Computed values

Q: What does r2SCAN give for PbTi2O6 (space group C2/m, #12)?
A: The volume is 12.1 Å³ per atom.

Q: What does HSE06 give for β-Ge3N4 (space group P6_3/m, #176) ((11-20) in-plane biaxial strain of +2%)?
A: The volume is 12.5 Å³ per atom.

Task: estimate the mBEEF result for Mo2PtCo5 (space group Amm2, #38).
Answer: volume 11.9 Å³ per atom

Task: estimate the PET-OMat-S (machine-learned potential) result for MgHfPd2 (space group Fm-3m, #225).
Answer: volume 17.3 Å³ per atom

Q: What does PBEsol give for Hf2GeN4 (space group I-42d, #122)?
A: The volume is 12.6 Å³ per atom.

Q: What does r2SCAN give for Ni9Ge (space group P4/m, #83)?
A: The volume is 10.7 Å³ per atom.

Task: estimate the r2SCAN result for Al2B2PAs3 (space group P1, #1).
Answer: volume 17.5 Å³ per atom

Q: What does r2SCAN give for Rb2TaOF5 (space group I4mm, #107)?
A: The volume is 18.9 Å³ per atom.

Q: What does r2SCAN give for LaMg5Ir2 (space group Immm)?
A: The volume is 21.2 Å³ per atom.

Task: estimate the r2SCAN+rVV10 result for C4H2Cl2N2 (space group P2_1/c, #14).
Answer: volume 13.5 Å³ per atom
Experimentally, C4H2Cl2N2 (P21/c) has a volume of 14.54 Å³/atom (294 K, diffraction).

Q: What does r2SCAN+rVV10 give for Nb2RuNi (space group P4/mmm, #123)?
A: The volume is 14.8 Å³ per atom.

Q: What does r2SCAN+U give for Sr2YNi2AlO7 (space group Ima2, #46)?
A: The volume is 12.8 Å³ per atom.

Q: What does r2SCAN give for PaAsSe (space group I4/mmm)?
A: The volume is 22.6 Å³ per atom.

Q: What does r2SCAN give for GaAlO3 (space group Pna2_1, #33)?
A: The volume is 9.6 Å³ per atom.

Q: What does SevenNet-0 (machine-learned potential) give for BeS (space group P4_2/mnm, #136)?
A: The volume is 14.8 Å³ per atom.

Q: What does PBEsol+D3(BJ) give for RbKLi2Se2 (space group P4mm, #99) ((110) in-plane biaxial strain of -1.5%)?
A: The volume is 22.9 Å³ per atom.

Q: What does r2SCAN give for Zr2Rh5Ga (space group Pbam, #55)?
A: The volume is 15.2 Å³ per atom.

Q: What does r2SCAN give for SrFeBi2O6 (space group R3) (+1% uniaxial strain along [0001])?
A: The volume is 14.7 Å³ per atom.

Task: estimate the r2SCAN+rVV10 result for Ba7InBi2O2 (space group I4/mmm, #139).
Answer: volume 35.3 Å³ per atom

Task: estimate the r2SCAN+rVV10 result for YSb3S6 (space group P2_1/m, #11).
Answer: volume 24.4 Å³ per atom

Task: estimate the HSE06 result for V5Si (space group R-3m).
Answer: volume 13.0 Å³ per atom

Q: What does r2SCAN give for K3AuO (space group Pm-3m, #221)?
A: The volume is 28.6 Å³ per atom.
Experiment gives it a volume of 28.78 Å³/atom (diffraction).

Task: estimate the PET-OMat-S (machine-learned potential) result for KZnSbBr2Cl4 (space group C2, #5).
Answer: volume 32.2 Å³ per atom

Q: What does r2SCAN give for Y4Rh3Cu (space group P4/mmm, #123)?
A: The volume is 20.1 Å³ per atom.